Simulation summary

Q: What does hybrid DFT (HSE06) give for Sn8TeO7 (Cm)?
A: The calculated band gap is 1.5 eV.

Task: estimate the hybrid DFT (HSE06) result for Mg4MnNb3N8 (R-3m).
Answer: calculated band gap 0.0 eV

Q: What does hybrid DFT (HSE06) give for Ba2ZnS3 (Pnma)?
A: The calculated band gap is 3.0 eV.
In the lab, it shows a band gap of 3.18 eV (powder, optical absorption spectrum).

Task: estimate the hybrid DFT (HSE06) result for a chemically disordered alloy of Y1.25In0.75O3 (Ia-3).
Answer: calculated band gap 4.2 eV

Task: estimate the HISS result for Y2CuZn4Ga3 (P-4m2).
Answer: calculated band gap 0.0 eV

Task: estimate the hybrid DFT (HSE06) result for C24H16O4 (C2).
Answer: calculated band gap 3.7 eV

Q: What does r2SCAN+D3(BJ)-ATM give for the In2SnTeO8 (010) surface (Cmmm) (10.5 Å thick)?
A: The calculated band gap is 1.7 eV.

Task: estimate the hybrid DFT (HSE06) result for C13H8BrClFNO (P-1).
Answer: calculated band gap 3.0 eV

Task: estimate the hybrid DFT (HSE06) result for Na2ZrSe3 (C2/m).
Answer: calculated band gap 2.1 eV

Q: What does hybrid DFT (HSE06) give for Sr2NiHfS5 (Cmc21)?
A: The calculated band gap is 1.3 eV.

Task: estimate the hybrid DFT (HSE06) result for ScPO4 (P6422).
Answer: calculated band gap 6.9 eV
In the lab, ScPO4 (I41/amd) shows an optical gap of 7.5 eV (powder, exciton peak in VUV luminescence excitation spectrum).

Task: estimate the PBEsol+DMFT result for HfNbCSn (P63mc).
Answer: calculated band gap 0.0 eV

Q: What does hybrid DFT (HSE06) give for TaTeS (P21/m)?
A: The calculated band gap is 0.0 eV.

Q: What does DFT (LDA) give for C42H24N16S2 (P-1)?
A: The calculated band gap is 0.0 eV.

Q: What does DFT (PBEsol) give for LuTeF (R-3m)?
A: The calculated band gap is 0.2 eV.

Q: What does B3LYP give for Ag2ZnSiSTe3 (Cm)?
A: The calculated band gap is 1.1 eV.